Simulation summary

## nickel disilicide in No. 225, -1.5% (110) biaxial strain
r2SCAN meta-GGA results
average DOS within approximately ±0.2 eV of the Fermi level: 0.270 states/eV per atom
mean carrier speed at the Fermi energy: 6.455 10⁵ m/s
direction-averaged Drude plasma frequency: 5.364 eV
orientationally averaged ρλ figure of merit: 13.62 10⁻¹⁶ Ω m²
strain energy Es: 5.652 meV/atom
average in-plane normal stress (+ tensile, − compressive): -4.585 GPa
experimental value: unstrained NiSi2 (Fm-3m): plasma energy 4.6 eV

## Hg2C in No. 225
DFT-LDA results
average DOS within approximately ±0.2 eV of the Fermi level: 0.347 states/eV per atom
mean carrier speed at the Fermi energy: 4.617 10⁵ m/s

## Hf2MgC in No. 166
DFT (PBEsol) results
average DOS within approximately ±0.2 eV of the Fermi level: 0.440 states/eV per atom
mean carrier speed at the Fermi energy: 3.700 10⁵ m/s
VRH shear modulus G: 41.79 GPa
Hill-averaged Young's modulus: 110.1 GPa
direction-averaged Drude plasma frequency: 3.424 eV
unscreened plasma energy in the basal plane: 3.802 eV

## FeMnGe in No. 59, pressure: 8 GPa
HSE06 hybrid DFT results
average DOS within approximately ±0.2 eV of the Fermi level: 0.404 states/eV per atom
spin polarisation of the electronic states near the Fermi level: -18.63 %
largest atomic spin magnetic moment: 3.945 Bohr magnetons

## CoCa3C4 in No. 12
HSEsol results
average DOS within approximately ±0.2 eV of the Fermi level: 0.202 states/eV per atom

## ZnY2Si2 in No. 71
DFT (PBEsol) results
average DOS within approximately ±0.2 eV of the Fermi level: 0.707 states/eV per atom
VRH shear modulus G: 59.39 GPa
Hill-averaged Young's modulus: 146.1 GPa
direction-averaged Drude plasma frequency: 4.049 eV
orientationally averaged ρλ figure of merit: 13.14 10⁻¹⁶ Ω m²
νH: 0.230

## Pb2Co2ScCa in No. 164
DFT (PBEsol) results
average DOS within approximately ±0.2 eV of the Fermi level: 0.685 states/eV per atom
VRH shear modulus G: 38.25 GPa
Hill-averaged Young's modulus: 96.88 GPa
C11: 154.7 GPa
C12: 55.04 GPa
C13: 37.18 GPa

## Cu2PtLa in No. 160, same cell size and shape as LaNiCu2
r²SCAN+rVV10 results
average DOS within approximately ±0.2 eV of the Fermi level: 0.395 states/eV per atom
mean carrier speed at the Fermi energy: 4.819 10⁵ m/s

## VWRhPt in Pmmm
GAM results
average DOS within approximately ±0.2 eV of the Fermi level: 0.589 states/eV per atom
mean carrier speed at the Fermi energy: 5.256 10⁵ m/s
VRH shear modulus G: 157.2 GPa
Hill-averaged Young's modulus: 390.8 GPa
νH: 0.243
vL (polycrystal): 5.514 km/s

## (100)-oriented Ni5Co4 surface in No. 139, d_slab = 14.7 Å
SOGGA results
average DOS within approximately ±0.2 eV of the Fermi level: 1.185 states/eV per atom
spin polarisation of the electronic states near the Fermi level: -71.99 %
largest atomic spin magnetic moment: 1.911 Bohr magnetons

## MnRh2Ga in I4/mmm
TPSS results
average DOS within approximately ±0.2 eV of the Fermi level: 0.660 states/eV per atom
mean carrier speed at the Fermi energy: 2.300 10⁵ m/s
spin polarisation of the electronic states near the Fermi level: 80.63 %
largest atomic spin magnetic moment: 3.446 Bohr magnetons

## Si2Ge3C in Imm2
AM05 results
average DOS within approximately ±0.2 eV of the Fermi level: 0.047 states/eV per atom